DFT results

Crystal	Space group	System	Method	Remark	Result	experiment
RhBr3	C2/m	at p = 1 GPa	rVV10	-	mean atomic volume 25.6 Å³ per atom	-
Ta2Pt	I4/mmm	-	MS0	-	N(E) within ~0.2 eV of EF 0.924 states/eV per atom; average vF 4.189 10⁵ m/s	-
Y2Zn2O5	Pc	-	r²SCAN	-	calculated min. direct gap 1.64 eV	-
AgNb3O8	Ibam	vacant oxygen site (Va_O), 8j site at (0.11, 0.57, 0)	r2SCAN with HSE06 band edges	further charges may be stable	transition level (0/2+) above Ev 2.29 eV; transition level (0/2+) below Ec 0.75 eV	-
Fe2SeS	P4mm	-	r2SCAN+rVV10	-	root-mean-square displacement of iron along the c axis at 298 K 0.130 angstrom; r.m.s. amplitude of thermal vibration of Fe transverse to the c-axis at T = 298 K 0.099 angstrom; root-mean-square displacement of selenium along the c axis at 298 K 0.108 angstrom; r.m.s. amplitude of thermal vibration of Se transverse to the c-axis at T = 298 K 0.113 angstrom; root-mean-square displacement of sulfur along the c axis at 298 K 0.109 angstrom; r.m.s. amplitude of thermal vibration of S transverse to the c-axis at T = 298 K 0.111 angstrom	-
La2Pd3AuSn4	P-4m2	-	r²SCAN	-	average net Bader charge per La atom 1.60 e; average net Bader charge per Pd atom -0.94 e; average net Bader charge per Au atom -0.98 e; average net Bader charge per Sn atom 0.15 e	-
Hf8C4N	R-3m	-	r²SCAN	-	mean atomic volume 15.0 Å³ per atom	-
Ti2S	Pnnm	at 300 K	r²SCAN	-	median heat-carrier speed in the least thermally conductive direction 2.7 km/s; median heat-carrier lifetime in the least thermally conductive direction 11 ps	-
Mg2ZnAl3	R-3m	-	r²SCAN	-	ε2^inter(3 eV) 8.2; ε2^inter(5 eV) 1.8	-
spinel Co3O4	-	-	optB86b-vdW	-	K0 217 GPa	bulk modulus = 190 GPa
Ag3FeF7	Cmmm	-	r2SCAN+U	has imaginary modes; may be too low, without LO-TO splitting	ω_max 578 cm⁻¹	-
Fr2TlSb	Fm-3m	-	r²SCAN	-	enthalpy of formation -0.15 eV atom⁻¹	-